GaNb<sub>3</sub>N [Cmcm], ε<sub>biax</sub> = -0.8% in the (001) plane
functional: r2SCAN
cell length a: 3.274 Å
lattice parameter b: 10.48 Å
lattice constant c: 8.378 Å
density ρ: 8.378 g/cm3
avg. NN distance r<sub>NN</sub>: 2.266 Å
minimum first-shell coordination distance d<sub>min</sub> of Nb: 2.149 Å

dilithium peroxide [P4<sub>2</sub>/mnm], K at the Li position, substituted fraction x = 1/16
functional: HSE06
cell length a: 4.760 Å
lattice constant c: 3.547 Å
mean distance between the dopant and its 4 nearest neighbours: 2.458 Å
relative variation of the volume per atom: 3.681 %

Cu<sub>2</sub>GeO<sub>3</sub> [Cc]
functional: HSE06
cell length a: 5.735 Å
lattice parameter b: 10.55 Å
lattice constant c: 5.399 Å
density ρ: 5.318 g/cm3
avg. NN distance r<sub>NN</sub>: 1.811 Å
β (conventional cell): 108.8 deg

V<sub>2</sub>MgO<sub>4</sub> [I4<sub>1</sub>/amd], Li at the vanadium position, substituted fraction x = 1/8
functional: r2SCAN
cell length a: 5.859 Å
lattice constant c: 8.497 Å
mean distance between the dopant and its 6 nearest neighbours: 2.104 Å
relative variation of the volume per atom: -0.778 %

D022 niobium trialuminide
functional: PBE
cell length a: 3.852 Å
lattice constant c: 8.635 Å
experiment: a = 3.842, c = 8.604 Å (D0_22, polycrystal, about 0.6 at.% Ni dissolved, X-ray diffraction)

Cd<sub>4</sub>P<sub>2</sub>I<sub>3</sub> [Pbca]
functional: RPBE
cell length a: 13.012 Å
lattice parameter b: 13.515 Å
lattice constant c: 13.158 Å
experiment: a = 12.654, b = 12.89, c = 12.725 Å (diffraction, on the paper's own axes)

CdI2-type titanium(II) chloride
functional: r2SCAN+U+rVV10
remark: it relaxed far from the starting structure
cell length a: 3.705 Å
lattice constant c: 5.792 Å
experiment: a = 3.561, c = 5.875 Å

Al<sub>4</sub>B<sub>2</sub>N<sub>2</sub>As<sub>3</sub>P [P1]
functional: HSE06
cell length a: 5.949 Å
lattice parameter b: 6.041 Å
lattice constant c: 6.041 Å
density ρ: 3.872 g/cm3
avg. NN distance r<sub>NN</sub>: 1.869 Å
minimum first-shell coordination distance d<sub>min</sub> of B: 1.539 Å

ZrIBr<sub>2</sub> [Cmcm], Se at the Br position, substituted fraction x = 1/16
functional: r2SCAN+D3(BJ)
cell length a: 11.79 Å
lattice parameter b: 7.232 Å
lattice constant c: 6.356 Å
mean distance between the dopant and its 2 nearest neighbours: 2.561 Å
relative variation of the volume per atom: 0.187 %

GaCoRuMn [F-43m], Ge at the Ga position, substituted fraction x = 1/8
functional: r2SCAN
remark: doubtful
cell length a: 5.865 Å
mean distance between the dopant and its 8 nearest neighbours: 2.503 Å
relative variation of the volume per atom: 1.253 %

CrTiSr<sub>2</sub>O<sub>6</sub> [Fm-3m], N at the O position, substituted fraction x = 1/24
functional: r2SCAN
cell length a: 7.736 Å
mean distance between the dopant and its 2 nearest neighbours: 1.904 Å
relative variation of the volume per atom: 0.662 %

Ga<sub>7</sub>AuLa<sub>2</sub> [P-4m2], Cu at the Au position, substituted fraction x = 1/4
functional: r2SCAN
cell length a: 4.395 Å
lattice constant c: 10.44 Å
mean distance between the dopant and its 4 nearest neighbours: 2.507 Å
relative variation of the volume per atom: -0.893 %

NaScSe<sub>2</sub>O<sub>6</sub> [Pnma]
functional: revPBE
cell length a: 13.318 Å
lattice parameter b: 5.604 Å
lattice constant c: 8.466 Å
experiment: a = 12.807, b = 5.465, c = 8.141 Å (298 K, diffraction, on the paper's own axes)

cobalt dibromide [P-3m1]
functional: HSE06
cell length a: 3.772 Å
lattice constant c: 6.950 Å
experiment: a = 3.728 Å (CdI2 type)

AlN [R3m], at 2.5 GPa
functional: r2SCAN
cell length a: 3.082 Å
lattice constant c: 37.50 Å
density ρ: 3.309 g/cm3
avg. NN distance r<sub>NN</sub>: 1.882 Å
minimum first-shell coordination distance d<sub>min</sub> of N: 1.880 Å
distance from N to its farthest first-shell neighbor: 1.891 Å
experiment: AlN (hexagonal, P63mc) at ambient pressure: density 3.25 g/cm³ (293 K)

BiPd<sub>2</sub>La<sub>2</sub> [P4/mbm]
functional: r2SCAN
cell length a: 7.886 Å
lattice constant c: 4.101 Å